Calculated properties

- monoclinic Fe3CrO6 in Pc: r2SCAN+U volume magnetization μ0M 0.00 T, energetic preference for ferromagnetism over the lowest-lying alternative ordering -197 meV per magnetic atom
- orthorhombic Mo2IrCu in Pmm2: GGA-PBE E_form -0.05 eV/atom
- cubic MgH2 in Fm-3m: r²SCAN volumetric mass density 1.65 g/cm3, cohesive energy (E_coh) 2.28 eV/atom, density of states at the Fermi level 0.06 per eV per atom; vs observed: MgH2 (P42/mnm): density = 1.44 g/cm³, cohesive energy = 658.3 kJ/mol, or 2.274 eV per atom (enthalpy of atomisation at 298 K)
- rhombohedral ordered GaTe0.5Se0.5 in R3m, sheet, 1 layer thick: PBEsol+D3 (remark: doubtful: it includes the strain energy of another functional's geometry) E_form -0.36 eV/atom
- WC-type VN in P-6m2, +1% uniaxial strain parallel to [1-100]: GFN1-xTB (tight binding) lowest zone-centre optic mode frequency (negative when imaginary) 376.0 cm⁻¹
- hexagonal NdNiPdAl3 in P63/mmc, ε_biax = -1.5% in the (0001) plane: GGA-PBEsol a 5.276 Å, c-axis lattice parameter 8.231 Å, volumetric mass density 6.532 g/cm3, mean nearest-neighbour distance 2.641 Å, shortest Ni nearest-neighbour distance 2.560 Å, distance from nickel to the furthest atom in its first coordination sphere 2.560 Å
- tetragonal CaO2 in I4/mmm: r2SCAN+rVV10 magnetization M 0.00 μB per atom
- ZrTi2S6 in R-3: r2SCAN+rVV10 average volume per atom 20.5 Å^3/atom
- monoclinic CuVMoO6 in Cm: r2SCAN+rVV10 volumetric mass density 5.03 g/cm3, ΔE vs. competing phases 1 meV per atom, cohesive energy (E_coh) 5.59 eV/atom
- ordered In0.5Ga0.5S, sheet, bilayer, one layer rotated by 180°, S at the hollow site: MACE-MPA-0+D3(BJ) (machine-learned potential) interlayer binding energy of the bilayer 0.339 J m⁻²
- monoclinic ZrSnS4 in P2/m, sheet, thickness of 2 layers: PBE+D3(BJ) cleaving energy 0.37 J m⁻²
- triclinic Hg2SnF6 in P-1: HSE calculated Eg^dir 3.91 eV
- tetragonal Zr2ReAg in P4/mmm: PBEsol with the coupling to phonons Sommerfeld coefficient 16.45 mJ/(mol K²)
- tetragonal KAlTe2 in I-42d: HSE calculated Eg^dir 3.04 eV, volumetric mass density 3.62 g/cm3
- KRhO2 in R-3m: r²SCAN volumetric mass density 5.75 g/cm3, ΔE vs. competing phases -53 meV per atom, cohesive energy (E_coh) 4.27 eV/atom
- monoclinic Rb3CuAu2Bi2 in C2/m: r2SCAN+rVV10 volumetric mass density 7.28 g/cm3, cohesive energy (E_coh) 2.74 eV/atom
- cubic Li5Au8Sn3 in Pm-3m: r²SCAN Allen-Dynes logarithmic average frequency ωln calculated with the r2SCAN functional 5.8 meV, r2SCAN London penetration depth λL in the clean limit 41 nm, clean-limit coherence length (r2SCAN) 550 nm, relative width of the superconducting gap distribution on the Fermi surface (r2SCAN functional) 26 %, r2SCAN product λ⟨ω²⟩ of EPC constant and mean square phonon frequency 88 meV²
- hexagonal MoP: PET-OMAD-S (machine-learned potential) Hill shear modulus 111.8 GPa, aggregate Young's modulus Y (VRH) 286.5 GPa, c11 301.5 GPa, c12 126.4 GPa, c13 185.7 GPa, c33 427.4 GPa
- defect chalcopyrite HgIn2Se4: HSE06+D3 calculated Eg^dir 1.47 eV, volumetric mass density 6.44 g/cm3, ΔE vs. competing phases -35 meV per atom; vs observed: band gap = 1.58 eV (experimental column of Table 2), density = 6.3 g/cm³ (defect chalcopyrite)
- scheelite-type AgTcO4: r²SCAN average volume per atom 13.5 Å^3/atom; vs observed: volume = 13.84 Å³/atom (100 K, diffraction)
- orthorhombic KMnZrF7 in Cmcm: r2SCAN+U average volume per atom 14.8 Å^3/atom
- hexagonal BaAlSi in P-6m2, keeping the BaAlGe lattice: GGA-PBEsol c13 21.10 GPa, c33 69.63 GPa, c44 36.89 GPa, isotropically averaged Drude plasma energy 3.418 eV, ab-plane unscreened plasma frequency 3.848 eV, intraband plasma energy for polarisation parallel to the c axis 2.333 eV
- Ba2CoOsO6 in C2/m: r²SCAN volumetric mass density 7.65 g/cm3, ΔE vs. competing phases -31 meV per atom, cohesive energy (E_coh) 5.50 eV/atom
- rhombohedral Sr7La2O10 in R-3m: r²SCAN volumetric mass density 5.33 g/cm3, ΔE vs. competing phases 26 meV per atom, cohesive energy (E_coh) 5.71 eV/atom